First-principles data

Sr₃Se₂S (#71)
functional: r2SCAN+rVV10
bulk modulus B: 49 GPa

Rb2Hg2PdBr8 (C2/m)
functional: r2SCAN+rVV10
bulk modulus B: 17 GPa

CaLaCu₂Ga₂ (#164)
functional: r2SCAN
bulk modulus B: 60 GPa

Mn₂Co₂₁B₆ (#225)
functional: r2SCAN
bulk modulus B: 201 GPa

FrScS₂ (#194)
functional: SG4
bulk modulus B: 50 GPa

K₂NdP₂S₇ (#14)
functional: r2SCAN+rVV10
bulk modulus B: 25 GPa

C₈H₁₂N₂O₂ (#14)
functional: r2SCAN+rVV10
bulk modulus B: 14 GPa

MnCr₂RuO₈ (#65)
functional: r2SCAN+U
bulk modulus B: 230 GPa

Ta₄C₃SCl (#160)
functional: PBEsol
bulk modulus B: 86 GPa

Ti₂Ni₂In (#136)
functional: r2SCAN
bulk modulus B: 151 GPa

MgSiS₃ (#15)
functional: SevenNet-l3i5 (machine-learned potential)
bulk modulus B: 48 GPa

Ti₃Mo (#38)
functional: PBEsol
bulk modulus B: 140 GPa

HfPd₃In₂ (#65)
functional: r2SCAN
bulk modulus B: 132 GPa

alpha-bismuth(III) telluride
functional: r2SCAN+rVV10
bulk modulus B: 29 GPa
measured: bulk modulus 32.5 GPa (alpha, rhombohedral tetradymite)

Sr₃Al₂ZrO₉ (#164)
functional: r2SCAN
bulk modulus B: 161 GPa

CoSn-type iron monostannide
functional: r2SCAN
bulk modulus B: 95 GPa

CoFe₈Pt₃ (#10)
functional: PET-OMat-S (machine-learned potential)
bulk modulus B: 131 GPa

Fe₈CoNi (#156)
functional: PET-OMat-S (machine-learned potential)
bulk modulus B: 131 GPa

Na₂SnGeTe₄ (#42)
functional: PET-OMat-S (machine-learned potential)
bulk modulus B: 18 GPa

YCuSe₂ (#62)
functional: PBEsol
bulk modulus B: 62 GPa

LiMnP₃O₉ (#19)
functional: r2SCAN
bulk modulus B: 79 GPa

Na₂SrSnS₄ (#161)
functional: r2SCAN
bulk modulus B: 30 GPa

Hf₂TiNiRh₂Al₃ (#38)
functional: r2SCAN
bulk modulus B: 164 GPa

Pb₃Ge₂Si (#44)
functional: PET-MAD-S 1.6 (machine-learned potential)
bulk modulus B: 45 GPa